Simulation summary

Mn$_2$CoRh in Immm
functional: DFT (r2SCAN)
E$_{form}$: -0.26 eV atom⁻¹

CoPtSi$_4$ in P4/mmm, at a pressure of 6 GPa
functional: DFT (r2SCAN)
ρ$_0$ × λ (∥ c): 17.57 10⁻¹⁶ Ω m²

MgFeGeO$_4$ in Imma, 300 K
functional: r2SCAN+U
lattice contribution to the thermal conductivity: 20 W m⁻¹ K⁻¹
isotopically pure κ$_{ph}$: 21 W m⁻¹ K⁻¹
lattice thermal conductivity at a grain size of 100 nm: 11 W m⁻¹ K⁻¹
lattice thermal diffusivity α$_L$: 6.9 mm²/s
volumetric heat capacity at constant volume: 2.96 MJ/(m³ K)
anharmonic linewidth/frequency (heat-capacity-weighted, %): 1.3

Cs$_2$P$_3$ in Fmmm
functional: hybrid DFT (HSE06)
calculated minimum direct energy gap: 1.43 eV
calculated electronic band gap E$_g$ with SOC included: 1.37 eV

VMoRhIr in Pmmm
functional: DFT (r2SCAN)
shortest Mo–Ir distance: 2.70 Å
shortest V–Rh distance: 2.70 Å

C$_5$H$_7$N$_5$O$_6$ in P-1
functional: r2SCAN+rVV10 shifted to the HSE06 gap
direct optical absorption onset E$_{onset}$ at 1 μm⁻¹: 4.23 eV
calculated absorption onset energy minus bandgap: 0.00 eV
direct optical absorption onset E$_{onset}$ at 10 μm⁻¹: 4.46 eV
589 nm absorption coefficient due to k-conserving transitions: 0.00 per μm
ideal solar cell efficiency η (thickness L = 0.5 μm, direct absorption): 0.0 %

Ca2AgZn4Si3 in P-4m2
functional: DFT (r2SCAN)
remark: metallic, and in good metals electrons carry most of the heat
ratio of bulk to shear moduli (K/G): 1.83
longitudinal sound velocity: 5.21 km/s
transverse acoustic velocity: 2.93 km/s
average sound velocity: 3.26 km/s
θ$_{Debye}$: 370 K
minimum lattice thermal conductivity: 0.89 W m⁻¹ K⁻¹

LiMn$_2$Fe$_2$(PO$_4$)$_4$ in Pm
functional: r2SCAN+U
mean Bader atomic volume of lithium: 3.3 Å3
mean Bader atomic volume of manganese: 9.2 Å3
mean Bader atomic volume of iron: 8.0 Å3
mean Bader atomic volume of phosphorus: 2.8 Å3
mean Bader atomic volume of oxygen: 14.7 Å3

BiScUO$_6$ in P-31c
functional: DFT (r2SCAN)
VB1–VB2 splitting: 0.67 eV

C12H10CuN6S2 in C2/c
functional: r2SCAN+rVV10
electron effective mass along the a axis: 30 m₀

rhombohedral RbDyO$_2$ (10-14) on a cubic AlSb (110) substrate
functional: r2SCAN+rVV10
W$_{sep}$: 0.79 J/m²
shortest distance across the interface: 1.77 Å
interface dipole: -3.03 eV

amorphous tin-arsenic-antimony-tellurium (10 at.% Sn, 50 at.% As, 7 at.% Sb and 33 at.% Te)
functional: r2SCAN+rVV10
remark: a learned potential made the glass; this method failed its lab check; its conductivities tend to be low
harmonic Allen-Feldman heat conductivity at 300 K: 0.157 W m⁻¹ K⁻¹
thermal diffusivity coefficient at 300 K: 0.117 mm²/s

RbNp$_2$SbS$_8$ in Cm
functional: r2SCAN+rVV10
magnetic polarization J: 0.23 T

Y5PtCu4 in P4/mmm
functional: DFT (r2SCAN)
wavelength at the reflectance minimum: 410 nm
dip reflectance: 29 %

Na2BeSiO4 in P21/c, Al on Si's site
functional: hybrid DFT (HSE06)
acceptor ionization energy (1−/0): 1.38 eV
(1−/0) charge transition level below the CBM: 5.15 eV

rutile osmium(IV) oxide
functional: revPBE
E$_{form}$: -0.72 eV atom⁻¹
measured: formation enthalpy -1.022 eV/atom (298.15 K, solid-electrolyte emf with DSC heat capacity)